Computed values

With RS-DDH, we obtain for Na$_{2}$LiTlI$_{4}$ (sodium lithium thallium iodide) [Cmmm, No. 65] (+0.5% isotropic strain within the (010) plane) a calculated direct band gap of 4.794 eV.
With HSE06 hybrid DFT, we obtain for MgZn$_{2}$N$_{2}$ (magnesium zinc nitride) [P-3m1, No. 164] (+1% isotropic strain within the (0001) plane) a calculated direct band gap of 1.469 eV.
Calculations on ScNaSnS$_{4}$ (scandium sodium tin sulfide) [Imma, No. 74] (lattice parameters set to ScAgSnS$_{4}$ values) with DFT (PBEsol) yield a calculated direct band gap of 0.484 eV.
With LC-ωPBE, we obtain for MgZrN2 [R-3m] (+2% biaxial strain in the (0001) plane) a calculated direct band gap of 8.196 eV.
Calculations on the (010) face of lapieite (CuNiSbS$_{3}$) (7.4 Å thick film) with HSE06 hybrid DFT yield a calculated direct band gap of 1.320 eV.
With HSE06 hybrid DFT, we obtain for scheelite-type YVO4 [I41/a] (-1% uniaxial strain along [001]) a calculated direct band gap of 4.391 eV. In experiments on unstrained YVO4 (I41/amd), the band gap is 3.8 eV.
Calculations on wurtzite AlAs [P63mc] with sX-LDA yield a calculated direct band gap of 2.169 eV. Experimentally, AlAs (cubic, F-43m) has a smallest direct gap of 2.95 eV.
With HSE06+D3, we obtain for face-centered cubic Ar (at 1.5 GPa) a calculated direct band gap of 10.52 eV. As measured, Ar (fcc, Fm-3m) at ambient pressure has a band gap of 14.2 eV.
Calculations on SnMgS2 [I-42d] with HSE06 hybrid DFT yield a calculated direct band gap of 1.919 eV and a reciprocal of the direction-averaged inverse hole effective mass of 0.698 mₑ.
Calculations on Th$_{2}$NAsO [P3m1, No. 156] (+1.5% biaxial strain parallel to (0001), zero out-of-plane strain) with HSE06 hybrid DFT yield a calculated direct band gap of 1.749 eV.
With HISS+SOC, we obtain for Hg$_{2}$CdSTe$_{2}$ [Cm, No. 8] (lattice parameters set to Hg$_{2}$ZnSTe$_{2}$ values) a calculated direct band gap of 0.672 eV.
With HSE06 hybrid DFT, we obtain for InGa$_{5}$N$_{6}$ (indium gallium nitride) [P3m1, No. 156] a calculated direct band gap of 1.890 eV.
Calculations on SrO3 [P-421m] with HSE06 hybrid DFT yield a calculated direct band gap of 4.753 eV, a Hill shear modulus of 39.84 GPa, a modulus of elasticity (Hill average) of 101.1 GPa, an elastic stiffness coefficient c$_{11}$ of 127.6 GPa, an elastic stiffness coefficient c$_{12}$ of 81.67 GPa and an elastic stiffness coefficient c$_{13}$ of 23.70 GPa.
With N12-SX, we obtain for Sr$_{5}$SSe$_{4}$ [Immm, No. 71] (lattice parameters set to Ba$_{5}$SSe$_{4}$ values) a calculated direct band gap of 3.310 eV.
Calculations on CaPdSe2O6 [C2/c] with DD-RSH-CAM yield a calculated direct band gap of 5.395 eV.
With r2SCAN+D3(BJ), we obtain for Al$_{4}$P$_{2}$AsSb [P3m1, No. 156] (lattice parameters set to Ga$_{4}$P$_{2}$AsSb values) a calculated direct band gap of 0.977 eV.
With GW (G0W0@r2SCAN), we obtain for wurtzite ZnS [P6$_{3}$mc, No. 186] a calculated direct band gap of 3.764 eV. As measured, it has a band gap of 3.91 eV (2H, 2 K, gap at Gamma).
Calculations on Sr$_{2}$Ca$_{2}$P$_{2}$Se [I4/mmm, No. 139] (at 1 GPa) with HSE06 hybrid DFT yield a calculated direct band gap of 1.279 eV.
Calculations on MgTa2O6 [P42/mnm] (+3% biaxial strain in the (001) plane, other dimensions held) with TASK yield a calculated direct band gap of 3.801 eV. Experiment gives MgTa2O6 (P42/mnm) an optical gap of 4.28 eV (at an unstated temperature, from the absorption edge in transmission, on a single crystal).
With HSE06 hybrid DFT, we obtain for Mg$_{3}$Cd$_{2}$ZnSe$_{6}$ (magnesium cadmium zinc selenide) [P-4m2, No. 115] a calculated direct band gap of 2.565 eV and a reciprocal of the direction-averaged inverse hole effective mass of 0.445 mₑ.
With HSE06 hybrid DFT, we obtain for BeHg$_{3}$SeTe$_{3}$ [R3m, No. 160] a calculated direct band gap of 0.182 eV.
With rev-vdW-DF2, we obtain for Sc6InAlN8 [R3m] a calculated direct band gap of 1.123 eV.
Calculations on TeAsBr [C2/m] (on the lattice of TeAsI) with HSE06+D3 yield a calculated direct band gap of 1.438 eV.
With revTPSS, we obtain for the (010) face of YMoN$_{3}$ (yttrium molybdenum nitride) [P2$_{1}$/m, No. 11] (7.3 Å thick film) a calculated direct band gap of 1.438 eV.